{"compound": "hexagonal ZnCu", "space_group": "P6₃/mmc", "experiment": "ZnCu (β, Pm-3m): resistivity 4 μΩ cm (298 K, ordered, approximate, read from composition curve); ZnCu (Pm-3m): resistivity 6 μΩ cm (298 K)", "method": "PBEsol", "resistivity from phonons at 300 K (in the basal plane) [μΩ cm]": 3.995, "resistivity from phonons at 300 K (along c) [μΩ cm]": 3.294, "electron-phonon coupling constant λ": 0.261, "electrons' mean free path at 300 K [nm]": 20.51}
{"compound": "Sr2ScRuO6", "space_group": "C2/m", "method": "r2SCAN", "net moment [μB/atom]": 0.00}
{"compound": "TaRuRhAl", "space_group": "P4mm", "method": "PBEsol", "lowest optical phonon at the zone centre (negative if imaginary) [cm⁻¹]": 127.9}
{"compound": "A15 Zr₃Au", "space_group": "Pm3̄n", "method": "PBE", "density [g/cm³]": 9.28, "energy above competing phases [meV/atom]": -41, "cohesive energy [eV/atom]": 5.77, "states at Fermi level [per eV per atom]": 1.08}
{"compound": "B2 ScAg", "space_group": "Pm-3m", "system": "at 5 GPa", "experiment": "ScAg (Pm-3m) at ambient pressure: a = 3.412 Å (experimental lattice constant quoted from earlier work)", "method": "PBEsol", "lattice constant a [Å]": 3.328, "density [g/cm³]": 6.885, "mean distance to the nearest neighbour [Å]": 2.882, "shortest distance from Ag to its first shell of neighbours [Å]": 2.882, "longest distance from Ag to its first shell of neighbours [Å]": 2.882, "change in volume [%]": -4.716}
{"compound": "tetragonal YCo₂", "space_group": "P4/nmm", "experiment": "YCo2 (amorphous): saturation moment per atom 1.07 μB (approximate, moment per Co atom)", "method": "PBE", "largest atomic moment [μB]": 1.58, "magnetisation [T]": 0.55, "size of the spin polarisation at Fermi level [%]": 51, "lead of parallel spins over the best other order [meV per magnetic atom]": 13}
{"compound": "orthorhombic LaSeCl", "space_group": "Pnma", "method": "r2SCAN+rVV10, averaged at 300 K", "mean hole mass [mₑ]": 0.95}
{"compound": "wurtzite CdSe", "system": "-0.8% biaxial strain in the (0001) plane", "method": "PBEsol", "lowest optical phonon at the zone centre (negative if imaginary) [cm⁻¹]": 30.42}
{"compound": "orthorhombic Be₂P₃O₆F₇", "space_group": "I2₁2₁2₁", "method": "r2SCAN+rVV10", "theoretical band gap [eV]": 7.29}
{"compound": "L21 Co₂MnGa", "method": "PBE", "density [g/cm³]": 8.63, "energy above competing phases [meV/atom]": -78, "cohesive energy [eV/atom]": 4.36, "states at Fermi level [per eV per atom]": 0.52}
{"compound": "orthorhombic Mg₆CoGe₂H₆", "space_group": "Immm", "method": "r2SCAN", "largest atomic moment [μB]": 0.56, "magnetisation [T]": 0.00, "size of the spin polarisation at Fermi level [%]": 0.0, "lead of parallel spins over the best other order [meV per magnetic atom]": -23.5}
{"compound": "elpasolite Cs₂NaSbCl₆", "method": "r2SCAN+rVV10", "change of the mean refractive index with pressure [10⁻³ per GPa]": 21.86, "largest stress-optic coefficient [per TPa]": 5.6, "largest acousto-optic figure of merit for longitudinal sound [10⁻¹⁵ s³/kg]": 11.09, "largest Brillouin figure n⁷p²/ρv [10⁻⁹ m² s/kg]": 210}